Simulation summary

DFT-HSE06 run on MgHgTe2 in I-42d, F on Te's site finished: trap level Et − Ev (−1/+1) = 1.34 eV, trap depth Ec − Et (−1/+1) = 0.29 eV
DFT-r2SCAN run on Li₂RbCs₃P₂ in #6, +1.5% uniaxial strain along [100] (remark: without LO-TO splitting) finished: maximum zone-center phonon frequency (no LO-TO splitting) = 505 cm-1
r²SCAN+U run on PuKO₃Cl in #63 finished: average atomic basin volume of potassium from Bader analysis = 20.3 Å³, average atomic basin volume of plutonium from Bader analysis = 14.9 Å³, average atomic basin volume of oxygen from Bader analysis = 15.8 Å³, average atomic basin volume of chlorine from Bader analysis = 33.9 Å³
DFT-r2SCAN run on Ga₄Mn in #229, at 300 K (remark: metallic, and in good metals electrons carry most of the heat; the lattice part leaves out scattering by electrons, so may be too high) finished: κph = 8.2 W/(m K), lattice thermal conductivity κ_pure of isotopically pure material = 8.3 W/(m K), lattice thermal conductivity including grain-boundary scattering (100 nm grains) = 5.7 W/(m K), lattice heat diffusivity = 3.7 mm²/s, CV per unit volume = 2.24 MJ/(m³ K), heat-capacity-weighted anharmonic linewidth (% of frequency) = 1.2
r²SCAN+U+rVV10 run on CoICl in #33 finished: E_above_hull = 59 meV atom⁻¹, volumetric mass density = 3.99 g/cm^3, formation energy E_f calculated with spin–orbit coupling (SOC) = -0.600 eV atom⁻¹
r²SCAN+rVV10 run on CeRu4Sb12 in Im-3 finished: cell volume per atom = 23.6 Å3/atom
BEEF-vdW run on AlGa₆P₅As₂ in #160, on the lattice of In6AlP5As2 finished: theoretical band gap = 0.00 eV
r²SCAN+rVV10 run on film of InSe(0001) (P6₃/mmc) on tetragonal AgAlSe₂(101) finished: ideal work of separation = 0.218 J/m2, closest atomic contact across the interface = 2.79 Å, interface dipole potential = -0.353 eV
DFT-r2SCAN run on AgLa₂LiO₂Se₂ in #115 finished: hole effective mass mh* in the (001) plane = 0.58 m_e, c-axis hole mass mh,c = 2.0 m_e
DFT-r2SCAN run on diopside-type MgCaGe₂O₆ finished: modulus of rigidity (G) = 52.8 GPa, Young's modulus = 135 GPa, Poisson's ratio = 0.27, volumetric mass density = 4.15 g/cm^3, inverse volume compressibility = 90.0 GPa, universal anisotropic index = 0.76
DFT-r2SCAN run on Sr2MgPt4As3 in P-4m2 finished: formation energy per atom = -0.87 eV atom⁻¹
DFT-r2SCAN run on RuAsP in #31 (remark: signs depend on the cell's orientation) finished: SHG coefficient d33 = -154 pm/V, SHG coefficient d31 = -33.0 pm/V, SHG coefficient d32 = -23.4 pm/V
DFT-r2SCAN run on zirconium digermanide (ZrGe₂) in #63, S interstitial (Sᵢ) finished: relaxation volume of one S interstitial = 33.5 Å³, S-induced change in net cell magnetic moment (one atom added) = 0.00 Bohr magnetons
DFT-r2SCAN run on Ti3CSe in Cmcm finished: total magnetic moment per atom = 0.00 μB per atom
HSE06+SOC run on Sr3In5 in Cmcm finished: ratio of a-axis electrical conductivity to relaxation time at 300 K without doping = 260 ×10¹⁸ per Ω m s, ratio of a-axis electrical conductivity to relaxation time at 600 K without doping = 250 ×10¹⁸ per Ω m s, ratio of a-axis electrical conductivity to relaxation time at 900 K without doping = 240 ×10¹⁸ per Ω m s, intrinsic electrical conductivity in the b direction divided by the relaxation time at 300 K = 70 ×10¹⁸ per Ω m s, intrinsic electrical conductivity in the b direction divided by the relaxation time at 600 K = 70 ×10¹⁸ per Ω m s, intrinsic electrical conductivity in the b direction divided by the relaxation time at 900 K = 71 ×10¹⁸ per Ω m s
r²SCAN+rVV10 shifted to the HSE06 gap run on CdAg₂SiTe₂Se₂ in #5 finished: long-wavelength refractive index = 2.80, electronic dielectric constant = 7.82, optical constant n at 589 nm = 3.15, static electronic birefringence = 0.106, Δn at 589 nm = 0.185, optical absorption edge at 1 μm⁻¹ (direct transitions only) = 1.39 eV
PBEsol+DMFT run on TaNbVSi6 in P2 finished: theoretical band gap = 0.00 eV
DFT-r2SCAN run on TbO₂H₂Cl in #11 finished: Fröhlich α (electrons) = 3.64, binding energy of the electron polaron = 175 meV, polaron mass for electrons = 2.4 m_e, Fröhlich electron-phonon coupling parameter for holes = 4.81, binding energy E_pol of a hole polaron = 236 meV, average longitudinal optical (LO) phonon energy = 45 meV
PET-OMAD-S (machine-learned potential) run on Hg₂MgSe₃ in #36 finished: VRH shear modulus G = 12.14 GPa, E_Hill = 33.60 GPa, Γ-point frequency of the computational cell's topmost phonon branch = 271.6 cm-1, Hill-averaged Poisson ratio = 0.384, longitudinal sound speed in the polycrystalline material = 3.128 km s⁻¹, shear sound speed (polycrystalline) = 1.358 km s⁻¹
DFT-HSE06 run on NpS2Br2 in C2/m finished: theoretical band gap = 2.04 eV
MACE-MPA-0 (machine-learned potential) run on Ca₄PCl₅ in #12 finished: cell volume per atom = 28.8 Å3/atom
DFT-r2SCAN run on PbTiO3 in P21/c finished: shortest Ti–O bond length = 1.85 Å, shortest Pb–O bond length = 2.37 Å
DFT-r2SCAN run on SrCeV2O8 in I-4m2 finished: Pugh ratio (K/G) = 2.98, longitudinal wave velocity = 6.11 km s⁻¹, speed of sound (transverse waves) = 2.94 km s⁻¹, Debye velocity = 3.31 km s⁻¹, Debye temperature (ΘD) = 404 K, minimum lattice contribution to the thermal conductivity = 1.1 W/(m K)
SevenNet-l3i5 (machine-learned potential) run on hcp lanthanum in #194 finished: cell volume per atom = 37.3 Å3/atom [expt.: La (Fm-3m): volume 37.03 Å³/atom (diffraction)]